Calculated properties

Zr6GaBi2 (P-62m) / r2SCAN / plasma frequency: 1.85 eV / rms Fermi velocity: 2.93 ×10⁵ m/s / resistivity times mean free path: 45.3 ×10⁻¹⁶ Ω m² / lowest plasma frequency: 1.33 eV / highest plasma frequency: 2.60 eV / resistivity times mean free path along best axis: 24.1 ×10⁻¹⁶ Ω m²
tantalum germanide Ta$_5$Ge$_3$ (I4/mcm), neutral V$_\text{Ge}$ defect, 8h position, fractional coordinates 0.36, 0.86, 0, under germanium-rich conditions / r2SCAN / formation energy: 1.56 eV
AgTiO(PO$_4$) (C2/c) / r2SCAN / elastic constant (C44): 9.0 GPa / elastic constant (C55): 93.1 GPa / elastic constant (C66): 42.6 GPa / elastic constant (C15): 27.8 GPa / elastic constant (C25): 6.9 GPa / elastic constant (C35): -26.0 GPa
lanthanum actinium indium nitride LaAcInN$_3$ (P2$_1$/m) / r2SCAN / field gradient Vzz (La): -16.0 ×10²¹ V/m² / field gradient's asymmetry (La): 0.28 / quadrupole coupling size (La): 79.9 MHz / highest NQR line (La): 17.0 MHz / field gradient Vzz (In): 9.55 ×10²¹ V/m² / field gradient's asymmetry (In): 0.59
Po$_3$P$_2$ (R$\bar{3}$m) / r2SCAN+D3(BJ) / formation energy: 0.27 eV/atom
SrH2 (P63/mmc) / r2SCAN / gap slope with pressure: 25.4 meV/GPa / theoretical gap slope with log volume: -0.97 eV / theoretical least direct gap slope with log volume: 1.13 eV / hydrostatic bulk modulus: 38.3 GPa; vs measured: bulk modulus 42.4 GPa (extrapolated to zero pressure from above about 7 GPa, at room temperature, by x-ray diffraction under compression, on a powder)
Hf-Ta-Mo compound HfTaMo$_{14}$ (Cmmm) / r2SCAN / field gradient Vzz (Hf): -1.64 ×10²¹ V/m² / field gradient's asymmetry (Hf): 0.72 / quadrupole coupling size (Hf): 134 MHz / highest NQR line (Hf): 27.1 MHz / field gradient Vzz (Ta): -2.36 ×10²¹ V/m² / field gradient's asymmetry (Ta): 0.06
Na$_6$Si$_3$OS$_8$ (P2$_1$/c) / PBE / formation energy: -1.20 eV/atom